Simulation summary

[DFT-r2SCAN] CaLaSi2H2 (space group Amm2, orthorhombic): theoretical E_gap = 0.0 eV
[DFT-r2SCAN] β-BaHf(PO4)2: magnetic moment per atom = 0.0 μ_B/atom
[revPBE] K5SeCl3 (space group P-62m, hexagonal): effective mass of electrons = 0.53 m0
[DFT-PBE] K2LiBi (space group P6_3/mmc, hexagonal): calculated density = 3.29 g/cc, formation energy with respect to competing phases = 26 meV atom⁻¹, cohesive energy (E_coh) = 1.88 eV per atom
[DFT-PBE] Li4Pb7 (space group Immm, orthorhombic): ΔHf = -0.2 eV per atom
[DFT-r2SCAN] YPdCdGe2 (space group I-4m2): volume per atom = 19 Å^3/atom
[r²SCAN+U] Y2VO5 (space group C2/c, monoclinic) (remark: the magnetic order is undecided): maximum on-site magnetic moment = 0.71 μ_B, magnetization = 0.00 T, ferromagnetic stabilization energy relative to the lowest competing magnetic order = 0.0 meV per magnetic atom
[DFT-PBEsol] SrMnSiTe4 (space group I-4, tetragonal): maximum on-site magnetic moment = 4.07 μ_B, magnetization = 0.00 T, ferromagnetic stabilization energy relative to the lowest competing magnetic order = -27 meV per magnetic atom
[DFT-HSE06] MnF4 (space group P-1): calculated density = 3.42 g/cc
[DFT-PBE] ZrTiSi (space group R3m, rhombohedral): ΔHf = -0.3 eV per atom
[DFT-PBEsol] Ga2AlP2N (space group I-4m2, tetragonal): ΔHf = -0.3 eV per atom
[r²SCAN+rVV10] Cs2In3Br9 (space group R3m, rhombohedral): calculated density = 4.65 g/cc, cohesive energy (E_coh) = 2.94 eV per atom
[DFT (LDA)] zinc-blende cadmium sulphide (space group F-43m, cubic): volume per atom = 24 Å^3/atom; vs experimental value: volume 24.81 Å³/atom (diffraction)
[DFT-r2SCAN] GeSiN2O (space group Cm, monoclinic), under biaxial strain of -2.25% in the (100) plane: harmonic average of the effective mass of holes over crystal directions = 1.890 m0, strain energy = 13.40 meV atom⁻¹, half-trace of the in-plane stress tensor (compression negative) = -7.257 GPa
[DFT-r2SCAN] GaSnSbO6 (space group P312, trigonal): effective mass of electrons = 0.22 m0
[a learned potential, in random cells that it relaxed and DFT didn't] Ti2NbIn (space group Fm-3m, cubic), pair: Nb Ti: ordering energy from a machine-learned potential = 93 meV atom⁻¹